## cubic gallium monophosphide, biaxially strained by -2.25% in the (001) plane
GGA-PBE results
volume: 20.4 Å3/atom
measured: unstrained GaP (F-43m): volume = 20.24 Å³/atom (diffraction)

## K4ClF3 [Pm-3m]
GGA-PBE results
Hill shear modulus: 13.31 GPa
Young's modulus (Voigt–Reuss–Hill average): 33.52 GPa
maximum zone-centre vibrational frequency of the computational cell: 260.4 1/cm
mixing energy relative to KCl and KF in the Fm3̄m structure: 88.11 meV per atom
VRH Poisson's ratio: 0.259
polycrystalline longitudinal sound velocity: 4.356 km/s

## 1T-HfS2 [P-3m1], sheet, 3 layers
PET-OMat-S+D3(BJ) (machine-learned potential) results
cleavage energy: 0.43 J m-2

## barium manganese ruthenium oxide (Ba₃MnRu₂O₉) [P3̄m1, #164]
r²SCAN+U results
largest atom-resolved magnetic moment: 4.14 μB
μ_0M_s: 0.64 T